DFT results

| formula | space group | system | measured | functional | remark | result |
|---|---|---|---|---|---|---|
| Sc2ZnAl2 intermetallic | P4/mbm | - | - | r²SCAN | - | Sc 3d projected DOS at the Fermi level (states/eV per Sc atom) 0.63; Zn 3d projected DOS at the Fermi level (states/eV per Zn atom) 0.010; Al 3p projected DOS at the Fermi level (states/eV per Al atom) 0.19 |
| C15b MgCu4Sn | - | - | - | r²SCAN+SOC | The undoped crystal's own electrons and holes change the coefficient by 10 μV/K or more up to 10²¹ per cm³ at 300 K, up to 10²¹ at 600 K and up to 10²¹ at 900 K, and the second set's often at heavier doping and lower temperature too. Those values hang on the overlap, and on giving electrons and holes the same relaxation time. r2SCAN can close a real gap. HSE06 gives these bands no gap | intrinsic carrier concentration at 300 K 1.6e+21 per cm³; intrinsic carrier concentration at 600 K 1.6e+21 per cm³; intrinsic carrier concentration at 900 K 1.7e+21 per cm³ |
| rock-salt YN | Fm-3m | Lu substituting for Y, 1 in 16 | undoped YN (Fm-3m): band gap 1.5 eV | r²SCAN | - | calculated maximum bandgap in the neighbourhood of the Fermi energy 0.578 eV; calculated energy of the lowest unoccupied state relative to the highest occupied state 0.578 eV |
| Mo3SCl7 | P3m1 | - | - | r²SCAN+U+rVV10 | - | number of 4d electrons per molybdenum atom in filled states 4.6; occupied Mo 4d band centre relative to the VBM -3.03 eV; number of 3p electrons per sulfur atom in filled states 4.5; occupied S 3p band centre relative to the VBM -2.14 eV; number of 3p electrons per chlorine atom in filled states 5.4; occupied Cl 3p band centre relative to the VBM -3.20 eV |
| C9H5N | P-1 | - | volume 11.28 Å³/atom (120 K, diffraction) | r²SCAN+rVV10 | - | average volume per atom 10.7 Å³ per atom |
| Si0.46Li0.25Al0.21B0.08O1.48 glass | - | - | - | r²SCAN | a learned potential made the glass | static dielectric constant ε0 5.600 |
| hafnium gallium boride (Hf6Ga2B) | P4/mmm | - | - | MACE-MPA-0 (machine-learned potential) | without LO-TO splitting | top zone-centre optical mode 491 1/cm |
| NaSc2BiO6 | R3 | at 8 GPa | - | HSE | - | lattice parameter along the a axis 5.384 angstrom; c lattice constant 14.33 angstrom; mass density 5.788 g/cc; average nearest-neighbor distance ⟨dNN⟩ 2.053 angstrom; shortest bond length from Sc to its first coordination sphere 2.006 angstrom; longest Sc–neighbour distance in the first coordination sphere 2.203 angstrom |
| C14H13AgClN5O4 | P21/m | - | - | r²SCAN+rVV10 shifted to the HSE06 gap | - | static index of refraction (electronic only) 1.84; electronic part of the relative permittivity (εel) 3.37; index of refraction at 589 nm 1.92; birefringence Δn at long wavelengths 0.530; double refraction for 589 nm light 0.663; Abbe's number 11 |
| potassium mercury plutonium oxide (K2HgPu3O12) | C2/m | - | - | r²SCAN | - | energy above hull (E_hull) 80 meV atom⁻¹; crystal binding energy relative to isolated atoms 4.73 eV per atom; mass density 6.60 g/cc; E_form (SOC) -2.264 eV per atom |
| Sc3MgPd2 | P4/mmm | - | - | r²SCAN | - | CIELAB lightness 75; CIE a* 1; CIE 1976 b* coordinate 16; chroma (C*ab) 16 |
| 2D heterostructure GaSe/HgI2 | - | - | - | r²SCAN+rVV10 with HSE06 band edges | this method failed a lab check: barrier for holes | VBO (HgI2 − GaSe) -0.0919 eV |
| manganese osmium silicide (Mn2OsSi) | Pmmm | +1.2% biaxial strain in the (100) plane | - | GGA-PBEsol | doubtful | longest Os–neighbour distance in the first coordination sphere 2.523 angstrom; lattice strain perpendicular to the (100) planes -1.048 % |
| Ti2MoCu | P4/mmm | - | - | GGA-PBEsol | - | calculated energy band gap 0.00 eV |
| SrAu2Bi4 intermetallic | Cmmm | - | - | r²SCAN+rVV10 | - | shear modulus 12.5 GPa; elastic modulus 34.6 GPa; Poisson ratio 0.39; mass density 10.8 g/cc; bulk modulus (K) 51.1 GPa; Ranganathan–Ostoja-Starzewski anisotropy index 2.2 |
| Zr6SnO2F22 | P63mc | - | - | r²SCAN | - | splitting of the top two valence bands 0.00 eV |
| Heusler Ni2MnIn | - | (111) face, top layer a half-occupied layer of Ni, then In | - | r²SCAN | - | electron work function 4.34 eV |
| Cu2CoSnS4 | I-42m | - | - | HSE | - | calculated lowest direct bandgap 1.70 eV |
| shandite-type Pd3Pb2Se2 | - | (01-12) face, top layer Se, then 2 Pd | - | r²SCAN | - | electron work function 5.50 eV |
| aragonite CaCO3 | - | - | formation enthalpy -1207 kJ/mol, or -2.502 eV/atom (BaCO3 type, 298 K) | HSE | - | ΔHf -2.33 eV per atom |
| Au6InSn3 | Cmc21 | - | - | r²SCAN | - | near-Fermi-level density of states (DOS, window half-width ≈ 0.4 eV) 0.353 states/eV per atom |
| Ca5Si2P | I4/mcm | - | - | r²SCAN | - | ⟨q_Bader⟩(Ca) 1.30 e; ⟨q_Bader⟩(Si) -1.96 e; ⟨q_Bader⟩(P) -2.24 e |
| CaHf(BO3)2 | R-3 | conduction electrons | - | r²SCAN+SOC | - | Seebeck coefficient (1e+18 cm⁻³ doping, 900 K) -783 μV K⁻¹; Seebeck coefficient (1e+19 cm⁻³ doping, 900 K) -585 μV K⁻¹; Seebeck coefficient (1e+20 cm⁻³ doping, 900 K) -387 μV K⁻¹; Seebeck coefficient (1e+21 cm⁻³ doping, 900 K) -191 μV K⁻¹ |
| Ba3ZnB5O10(PO4) | Pmn21 | - | - | r²SCAN | - | mh* along b 12 mₑ; effective mass of holes in the a direction 34 mₑ; hole effective mass along the c axis 49 mₑ |
| PdGeSb | P21/c | - | - | r²SCAN | - | density of states at the Fermi energy including spin-orbit interaction 0.12 per eV per atom |
| Sr8S2TeSe5 | Immm | - | - | HSE | - | Te–neighbour distance averaged over the 6 closest atoms 3.231 angstrom |
| La6PdAu intermetallic | I4/mmm | - | - | r²SCAN | - | width of the hyperbolic frequency range 0.00 eV; average interband ε₂ between 800 and 2500 nm 55 |
| platinum titanium oxide (Pt2TiO6) | P42/mnm | - | - | r²SCAN+U | - | average linear thermal expansion coefficient at 300 K from r2SCAN+U in the full quasi-harmonic approximation 3.3 ppm/K; proportion of the positive part of the thermal expansion coefficient α at 300 K cancelled by phonons with Grüneisen parameter γ < 0, from r2SCAN with a Hubbard U correction 10 %; κ_lat/α_linear (300 K, r2SCAN+U) 9.16 MW/m |
| Li2NpGeSe4 | P2/m | - | - | r²SCAN | - | density of states effective mass for electrons 11 mₑ; effective density of states at the conduction band edge at 300 K 8.5e+20 per cm³; energy distance to the next-lowest conduction band with the same spin orientation 0.00 eV; effective mass of a hole (m*h) 0.62 mₑ; hole density-of-states effective mass 1.8 mₑ; VB effective density of states at 300 K 6e+19 per cm³ |
| UAm2N4 | Pbam | - | - | r²SCAN | - | unsigned on-site spin magnetic moment (U, w/ SOC) 0.19 μB; unsigned on-site spin magnetic moment (Am, w/ SOC) 5.21 μB; unsigned on-site spin magnetic moment (N, w/ SOC) 0.14 μB; total spin mag. moment incl. SO coupling 11.64 μB per formula unit |
| SiC | - | vacancy-assisted diffusion of substitutional S on Si sites, 4H, 2- charge state | - | RPA+ on HSE06's orbitals | this method missed its lab check | migration barrier in the (0 0 1) plane 4.80 eV |
| Na4MgSi2Se6 | C2 | - | - | r²SCAN | - | Kurtz–Perry effective second-harmonic generation coefficient dKP 1.44 pm/V; largest nonlinear optical coefficient d with fundamental and second harmonic polarised in the same direction 3.03 pm/V; nonlinear optical Miller delta δM 0.029 pm/V |